Calculated properties

We ran r²SCAN on monoclinic PrTaO4 (P21/c) and found that its hole eff. mass (b direction) is 3.6 m0, its hole eff. mass (7° from [101]) is 3.8 m0 and its hole eff. mass (7° from [10−1]) is 5.5 m0.
We ran HSE on ZnO (F-43m) and found that its maximum phonon frequency ω_max at Γ (HSE06, no NAC) is 388 1/cm, its HSE06 I_IR of the most intense line is 1000 km/mol per formula unit, its HSE06 total integrated infrared absorption intensity per unit volume is 41.89 km/mol per Å³, its strongest IR line intensity normalized to the sum of all IR intensities, calculated with HSE06 is 100 % and its frequency ω of the mode with the highest IR intensity at the HSE06 level is 388 1/cm. When ZnO (P63mc) is measured, the highest zone-centre phonon is 552 cm⁻¹ (the silent B1 mode, at 10 K, by inelastic neutron scattering, on a single crystal).
When orthorhombic YFe7Co5 (Imm2) is calculated with r²SCAN, the net magnetic moment μ is 2.1 μB/atom.
We ran r2SCAN with HSE06 band edges on S vacancy in Ag3SbS4 (I-42m) (in the growth that favours it most) (remark: further charges may be stable) and found that its defect formation energy at mid-gap is 0.58 eV.